According to r2SCAN meta-GGA, Ti3Co (P6_3/mmc, hexagonal) (remark: without LO-TO splitting) has a highest-frequency Γ mode without LO–TO splitting of 339 cm-1.
According to r2SCAN+rVV10, spinel Y2MgSe4 (remark: without LO-TO splitting) has a highest-frequency Γ mode without LO–TO splitting of 257 cm-1.
According to r2SCAN meta-GGA, Sr2Al2GeO7 (P21) (remark: without LO-TO splitting) has a highest-frequency Γ mode without LO–TO splitting of 896 cm-1.
At the GGA-PBEsol level, B1 ZnPo (remark: without LO-TO splitting) shows a highest-frequency Γ mode without LO–TO splitting of 84 cm-1.
According to PBEsol, harmonic, on the crystal relaxed again in that, perovskite KCoF3 (Pm-3m) (remark: without LO-TO splitting) has a highest-frequency Γ mode without LO–TO splitting of 424 cm-1. Measurements on it find a highest zone-centre phonon of 422.9 cm⁻¹ (infrared reflectivity fit).
At the rVV10 level, AuBiOSe (P4/nmm, tetragonal) (remark: without LO-TO splitting) shows a highest-frequency Γ mode without LO–TO splitting of 385 cm-1.
At the r2SCAN+rVV10 level, GeSb2Te4 (R3m, rhombohedral) (remark: without LO-TO splitting) shows a highest-frequency Γ mode without LO–TO splitting of 186 cm-1. As measured, GeSb2Te4 (alloy, R-3m) has a highest zone-centre phonon of 172.5 cm⁻¹ (film, Raman scattering at 633 nm).
According to GGA-PBEsol, MnFe2Ni (I4/mmm) (remark: doubtful; without LO-TO splitting) has a highest-frequency Γ mode without LO–TO splitting of 279 cm-1.
At the HSE06 hybrid DFT level, V3Cu (Cmmm, orthorhombic) (at 10 GPa) (remark: without LO-TO splitting) shows a highest-frequency Γ mode without LO–TO splitting of 283 cm-1.
According to r2SCAN meta-GGA, ordered In0.25Al0.75P0.25Sb0.75 (R3m, rhombohedral) (remark: without LO-TO splitting) has a highest-frequency Γ mode without LO–TO splitting of 422 cm-1.
According to GGA-PBEsol, ZnCd2Se3 (P3m1) (-3% uniaxial strain along [0001], other dimensions held) (remark: without LO-TO splitting) has a highest-frequency Γ mode without LO–TO splitting of 238 cm-1.
According to r2SCAN+rVV10, Ba5Sb2OS (P4/mmm, tetragonal) (remark: has imaginary modes; without LO-TO splitting) has a highest-frequency Γ mode without LO–TO splitting of 261 cm-1.
According to r2SCAN+U, Cu2NiSnO4 (P2/m, monoclinic) (remark: without LO-TO splitting) has a highest-frequency Γ mode without LO–TO splitting of 697 cm-1.
At the r2SCAN+U level, Mg2FeNbO6 (R3) (remark: without LO-TO splitting) shows a highest-frequency Γ mode without LO–TO splitting of 775 cm-1.
According to r2SCAN0, rock-salt CaO (Fm-3m) (remark: without LO-TO splitting) has a highest-frequency Γ mode without LO–TO splitting of 296 cm-1. As measured, it has a highest zone-centre phonon of 311 cm⁻¹.
According to PET-OMat-S (machine-learned potential), InGa2Te2 (R3m, rhombohedral) (remark: without LO-TO splitting) has a highest-frequency Γ mode without LO–TO splitting of 131 cm-1.